Computed values

- TlCdInBr4 (P21/m): r²SCAN+rVV10 atomic volume 33.5 Å3/atom
- Sc4BiP3 (P63/mmc): DFT (r2SCAN) zz component of the Bi electric-field-gradient tensor in its principal axis system -41.1 ×10²¹ V/m², η_Q(Bi) 0.00, size of the Bi NMR quadrupolar coupling C_Q 419 MHz, highest Bi NQR frequency 69.9 MHz
- LiNdP4N8 (Pnma): DFT (r2SCAN) formation energy per atom -1.01 eV per atom
- orthorhombic Ca3VN3(010)/hexagonal WSe2(0001) heterojunction: r²SCAN+rVV10 with HSE06 band edges VBO (film − the substrate) 0.491 eV, CBO (film − the substrate) 0.983 eV
- TlNiTeO6 (P42nm): r²SCAN+U zz component of the Te electric-field-gradient tensor in its principal axis system 4.90 ×10²¹ V/m², η_Q(Te) 0.62
- TiNiGe (Pnma), uniaxial strain ε = -1% along [010]: MACE-MPA-0 (machine-learned potential) wavenumber of the lowest-lying optical phonon at the Brillouin zone centre (negative if imaginary) 86.89 cm^-1
- Rb2LiAuH6 (I4/mmm), uniaxial strain ε = +0.5% along [100]: hybrid DFT (HSE06) (remark: doubtful: two programs disagree under PBEsol) electron effective mass m* 0.90 m0
- ordered Ta1.5Nb0.5Mo (P4/mmm): MS-B86bl formation energy per atom -0.13 eV per atom
- SbTlF6 (R-3): DFT (PBEsol) (remark: without LO-TO splitting) top zone-centre optical mode 598 cm^-1
- CsMnP (P4/nmm): r²SCAN+rVV10 largest spin magnetic moment in an atom-centered sphere 3.88 μ_B [measured: ordered moment = 3.55 μB (powder, for Mn, 5 K, neutron diffraction)]
- K3LiMg2Cl8 (P-3m1): r²SCAN+rVV10 shifted to the HSE06 gap direct absorption onset at α = 1 μm⁻¹ 6.52 eV, calculated absorption onset energy minus bandgap 0.21 eV, direct absorption onset at α = 10 μm⁻¹ 7.29 eV, α_dir(589 nm) 0.00 per μm, ideal PCE at 0.5 μm absorber thickness (direct transitions only) 0.0 %
- cinnabar mercury(II) telluride, point defect Hg_Te, at the defect's most favorable μ limit: r²SCAN+rVV10 with HSE06 band edges defect formation energy of the 0 charge state for E_F at the valence band edge 0.81 eV, defect formation energy of the -1 charge state for E_F at the valence band edge 1.68 eV, defect formation energy of the -2 charge state for E_F at the valence band edge 2.32 eV, defect formation energy of the -3 charge state for E_F at the valence band edge 3.61 eV, defect formation energy of the -4 charge state for E_F at the valence band edge 4.58 eV
- K2BiF8 (C2/m): DFT (r2SCAN) 2p orbital population per F atom (occupied states) 5.5, mean energy of the filled fluorine 2p states measured from the valence band edge -2.25 eV
- 2H-moly disulfide, V_S-F_S pair: hybrid DFT (HSE06) magnetic moment (q = 0) 1 μ_B, magnetic moment (q = -1) 2 μ_B
- Ni(111) on In2O3(0001) (corundum structure): r²SCAN+rVV10 (remark: this method failed a lab check: a work of adhesion's change between two substrates) separation work 1.50 J m-2, min(W_sep, 2γ_metal) 1.50 J m-2, contact angle θ 113 deg
- dibismuth trisulfate (R-3), mobile holes (h⁺): r²SCAN + spin-orbit coupling (remark: The holes are so heavy that they may hop rather than move in bands, which the calculation assumes) thermopower at 900 K for a doping level of 1e+18 cm⁻³ 841 μV K⁻¹, thermopower at 900 K for a doping level of 1e+19 cm⁻³ 642 μV K⁻¹, thermopower at 900 K for a doping level of 1e+20 cm⁻³ 444 μV K⁻¹, thermopower at 900 K for a doping level of 1e+21 cm⁻³ 244 μV K⁻¹